DFT results

Crystal, Space group, Case, Theory, Result, lab value
CuPtYSi2, P4/nmm, -, r2SCAN meta-GGA, volume-normalised absorption cross-section of a small spherical particle in water over 400–700 nm 19 μm²/μm³; volume-normalised absorption cross-section of a small spherical particle in water over 700–1350 nm 8.2 μm²/μm³, -
In4Hg3Cl4, Amm2, -, r2SCAN+rVV10, formation enthalpy -0.69 eV per atom, -
HfCoF6, R-3, calculated at 300 K, r2SCAN+U, κph 3.3 W/m·K; κ_lat without phonon-isotope scattering 3.3 W/m·K; κ_lat (grain size 100 nm) 2.8 W/m·K; phonon thermal diffusivity Dph 1.4 mm²/s; volumetric specific heat at constant volume 2.37 MJ/(m³ K); specific-heat-weighted anharmonic phonon linewidth in percent of frequency 4.1, -
MgZnS2, P3m1, -, DFT (PBEsol), cell volume per atom 20.9 Å³/atom, -
theta-Al2O3, C2/m, "Ti on Al's site, site 4i at 0.34 0 0.18", r2SCAN with HSE06 band edges, (+/0) CTL above the VBM 3.69 eV; (+/0) CTL below the CBM 2.87 eV; (0/−) CTL above the VBM 5.93 eV; (0/−) CTL below the CBM 0.64 eV, -
rhombohedral potassium metaniobate, R3m, hole transport, HSE06+SOC, thermoelectric power (TEP) at 900 K with doping of 1e+18 per cubic centimetre 850 μV K⁻¹; thermoelectric power (TEP) at 900 K with doping of 1e+19 per cubic centimetre 652 μV K⁻¹; thermoelectric power (TEP) at 900 K with doping of 1e+20 per cubic centimetre 454 μV K⁻¹; thermoelectric power (TEP) at 900 K with doping of 1e+21 per cubic centimetre 256 μV K⁻¹, -
Ga3Pd4Y2Ge, P-4m2, -, r2SCAN meta-GGA, compression modulus 118 GPa, -
GaIn3Zn4La2, P-4m2, -, r2SCAN meta-GGA, interband ε2 at 0.5 eV 39; interband ε2 at 0.75 eV 33; interband ε2 at 1 eV 30; interband ε2 at 1.25 eV 27; interband ε2 at 1.5 eV 26; interband ε2 at 2 eV 24, -
CuGaO2, Pna21, -, HSE06 hybrid DFT, calculated minimum direct energy gap 1.75 eV; calculated Eg (with SOC) 1.54 eV, "optical gap 1.47 eV (at an unstated temperature, by diffuse reflectance, on a powder), band gap 1.47 eV (powder, diffuse reflectance absorption edge)"
PdAgBa3O6, R-3c, -, r2SCAN meta-GGA, mass per unit volume 6.81 g cm⁻³, -
chalcopyrite zinc silicon diphosphide, I-42d, "(101) surface, terminated by a half layer of P over Zn, from the bulk band edges", HSE06 hybrid DFT, surface ionisation energy 5.42 eV, -
Co2WGa, P4/mmm, -, r2SCAN meta-GGA, volume-normalised absorption cross-section of a small spherical particle in water over 400–700 nm 11 μm²/μm³; volume-normalised absorption cross-section of a small spherical particle in water over 700–1350 nm 4.7 μm²/μm³, -